Computed values

Q: What does DFT (PBE) give for GaBAs2 (P-4m2) ((001) in-plane biaxial strain of -1.2%)?
A: The energy relative to the unstrained cell is 3.369 meV/atom and the mean in-plane stress, positive in tension is -2.135 GPa.

Task: estimate the PET-OMAD-S (machine-learned potential) result for diamond cubic Sn (at p = 2 GPa) (remark: without LO-TO splitting).
Answer: highest zone-center phonon frequency 194 cm⁻¹
In the lab, Sn (alpha-Sn, diamond structure, Fd-3m) shows a highest zone-centre phonon of 197 cm⁻¹ (film, Raman spectroscopy).